Task: estimate the r2SCAN+rVV10 result for Sr2ZnSbP in P21/m, No. 11.
Answer: volume 29.7 Å³ per atom

Q: What does TM give for Zr2RuSi2 in Immm (+1% uniaxial strain along [001])?
A: The volume is 16.6 Å³ per atom.

Task: estimate the DFT (r2SCAN) result for SrIrAl4 in Cmcm, No. 63.
Answer: volume 19.8 Å³ per atom

Q: What does WC give for NbP2 in C2/m, No. 12 ((001) biaxial strain, ε = +1%)?
A: The volume is 16.0 Å³ per atom.

Q: What does r2SCAN+SOC give for CsVCl6 in C2/m, No. 12?
A: The volume is 31.0 Å³ per atom.

Q: What does TM give for RuGa2Al6 in P-62m, No. 189?
A: The volume is 15.6 Å³ per atom.

Q: What does r2SCAN+rVV10 give for CrTi4Te8 in C2/m, No. 12?
A: The volume is 25.9 Å³ per atom.

Task: estimate the rev-vdW-DF2 result for Al2NP in R3m, No. 160 ((0001) biaxial strain, ε = -2.4%).
Answer: volume 14.7 Å³ per atom

Q: What does DFT (r2SCAN) give for Ta2CrWN2 in P21/m, No. 11?
A: The volume is 11.8 Å³ per atom.

Q: What does DFT (PBEsol) give for Ni3H2Se in P4/nmm, No. 129?
A: The volume is 9.8 Å³ per atom.

Experimentally, unstrained AgInS2 (I-42d) has a volume of 24.16 Å³/atom (diffraction).
Q: What does DFT (r2SCAN) give for chalcopyrite AgInS2 in I-42d, No. 122 ((001) biaxial strain, ε = -1.5%)?
A: The volume is 24.4 Å³ per atom.

Experimentally, unstrained Pt3Ag (Pm-3m) has a volume of 14.83 Å³/atom (diffraction).
Task: estimate the DFT (r2SCAN) result for L12 Pt3Ag in Pm-3m (+1.5% uniaxial strain along [111]).
Answer: volume 15.8 Å³ per atom